DFT results

Compound & Space group & Case & Functional & Remark & Result & measured \\
\hline
Mn$_{3}$Cr(PO$_{4}$)$_{4}$ & Pm & - & r2SCAN+U & - & calculated direct-gap volume deformation potential a$_{V}$ 0.58 eV; volume dependence of the magnetic moment, ∂ln m/∂ln V 0.13; bulk modulus 63.6 GPa & - \\
HfCu8In3 & Cm & Ag substituting for In (next to 12 Cu, 3 Hf and 1 In), 1 in 9 & r2SCAN+SOC & - & DOS within ~0.4 eV of E$_{F}$ 0.229 states/eV per atom & - \\
YScTeS & R3m & - & DFT-r2SCAN & - & reflection dip wavelength λ$_{dip}$ 460 nm; reflectance R(λ$_{dip}$) 28 % & - \\
YRuAl2 & Cmcm & - & DFT-HSE06 & without LO-TO splitting & highest Γ-point phonon frequency 336 cm^-1 & - \\
Mg$_{3}$Nb$_{6}$O$_{11}$ & P$\bar{3}$m1 & - & r2SCAN + spin-orbit coupling & The undoped crystal's own electrons and holes change the coefficient by 10 μV/K or more up to 10¹⁹ per cm³ at 600 K and up to 10²⁰ at 900 K, and the second set's often at heavier doping and lower temperature too. Those values, of which some even have their sign reversed, hang on the gap, and on giving electrons and holes the same relaxation time. r2SCAN usually makes a gap too narrow. HSE06 gives these bands a gap of 1.20 eV & a-axis electrical conductivity per relaxation time σ/τ of the undoped material at 300 K 0.00038 ×10¹⁸ per Ω m s; a-axis electrical conductivity per relaxation time σ/τ of the undoped material at 600 K 0.11 ×10¹⁸ per Ω m s; a-axis electrical conductivity per relaxation time σ/τ of the undoped material at 900 K 0.87 ×10¹⁸ per Ω m s; σ$_{cc}$/τ at zero doping and T = 300 K 0.00029 ×10¹⁸ per Ω m s; σ$_{cc}$/τ at zero doping and T = 600 K 0.078 ×10¹⁸ per Ω m s; σ$_{cc}$/τ at zero doping and T = 900 K 0.57 ×10¹⁸ per Ω m s & - \\
CdSiN$_{2}$ & Pna2$_{1}$ & - & DFT-r2SCAN & - & mean atoms-in-molecules (AIM) charge on Cd 1.06 e; mean atoms-in-molecules (AIM) charge on Si 3.18 e; mean atoms-in-molecules (AIM) charge on N -2.12 e & - \\
NaCu$_{3}$S$_{3}$ & P$\bar{3}$1m & - & DFT-r2SCAN & - & formation energy per atom -0.5 eV atom⁻¹ & - \\
AgMn$_{2}$I$_{6}$ & P$\bar{3}$1m & - & r2SCAN+U+rVV10 & - & volume 33 Å³ per atom & - \\
FeB-type YPt & - & - & DFT-r2SCAN & - & formation energy per atom -1.4 eV atom⁻¹ & formation enthalpy -1.078 eV/atom (powder, direct synthesis calorimetry at 1473 K) \\
Cs$_{3}$Cu$_{2}$MnBr$_{8}$ & P$\bar{3}$m1 & - & r2SCAN+U+rVV10 & - & copper site moment -0.26 μB; manganese site moment 4.47 μB & - \\
Im-3m Fe(110) on Ia-3 La2O3(110) & - & - & r2SCAN+rVV10 with HSE06 band edges & this method failed a lab check: a barrier's change between two metals on one substrate & Schottky barrier to the conduction band 1.22 eV; Schottky barrier to the valence band 3.69 eV & - \\
KHgUBr$_{6}$ & P$\bar{3}$1c & - & r2SCAN+U & - & magnitude of the spin contribution to the uranium magnetic moment in the presence of SOC 1.22 μB & - \\